Computed values

Q: What does GW (G₀W₀@r2SCAN) give for Na3BeAlSi2O8 (space group #18)?
A: The calculated E_gap is 8.04 eV.

Task: estimate the HSE result for Bi2ScS4Cl (space group #12) (under 1.5 GPa pressure).
Answer: calculated E_gap 2.56 eV

Task: estimate the HSE result for Na2H4Te2O7 (space group #2).
Answer: calculated E_gap 5.02 eV

Q: What does HSE06+D3 give for CoTa2O7 (space group #2)?
A: The calculated E_gap is 1.95 eV.

Task: estimate the HSE result for Sr2Rh3IrGe4 (space group #115).
Answer: calculated E_gap 0.00 eV

Q: What does optB86b-vdW+U give for Mg5ZnS2Te4 (space group #156) ((0001) biaxial strain, ε = +1.2%)?
A: The calculated E_gap is 1.71 eV.

Task: estimate the GGA-PBEsol result for ScAlO3 (space group #194).
Answer: calculated E_gap 2.78 eV

Task: estimate the HSE result for Cs3Y2PaS6 (space group #12).
Answer: calculated E_gap 0.00 eV

Q: What does vdW-DF3-opt2 give for NbIrAgPt (space group Pmmm)?
A: The calculated E_gap is 0.00 eV.

Q: What does LAK give for the (111) surface of Rb2PdI6 (space group Fm-3m) (12.8 Å film)?
A: The calculated E_gap is 0.44 eV.

Q: What does GGA-PBEsol give for HgGa2Se4 (space group #82) (at the lattice parameters of HgGa2S4)?
A: The calculated E_gap is 1.02 eV.
Measurements on unstrained HgGa2Se4 (I-4) find a band gap of 1.95 eV.

Q: What does HSE give for LiVMoO6 (space group Cm)?
A: The calculated E_gap is 4.40 eV.

Task: estimate the DD-RSH-CAM result for zinc-blende BP (space group F-43m) (-2.4% biaxial strain in the (111) plane).
Answer: calculated E_gap 1.74 eV
Experiment gives unstrained BP (zinc blende, F-43m) a band gap of 2.0 eV.

Task: estimate the HSE result for Li2WBr6 (space group #148).
Answer: calculated E_gap 0.98 eV

Task: estimate the HSE result for CuMgCl3 (space group #11).
Answer: calculated E_gap 3.81 eV

Task: estimate the r²SCAN result for LaAgAl2 (space group #63).
Answer: calculated E_gap 0.00 eV

Task: estimate the r²SCAN result for ordered Cd0.5Hg0.25Zn0.25Se (space group #8) ((001) biaxial strain, ε = +0.8%).
Answer: calculated E_gap 0.62 eV

Task: estimate the DD-RSH-CAM result for zinc-blende BeO.
Answer: calculated E_gap 10.92 eV
As measured, BeO (P63mc) has a band gap of 10.5 eV (300 K, average over anisotropy).

Task: estimate the r²SCAN result for G-phase Ta6Co16Si7.
Answer: calculated E_gap 0.00 eV

Task: estimate the HSE result for C7H10N2O (space group #29).
Answer: calculated E_gap 3.96 eV

Task: estimate the HSE result for Na3Mn4F12 (space group #204).
Answer: calculated E_gap 0.00 eV

Q: What does r²SCAN give for FeCo6Ni5 (space group #71)?
A: The calculated E_gap is 0.00 eV.

Task: estimate the r2SCAN+rVV10 result for KSc3S5 (space group #62).
Answer: calculated E_gap 1.45 eV

Q: What does HSE give for Sr2CmRuO6 (space group #14)?
A: The calculated E_gap is 1.63 eV.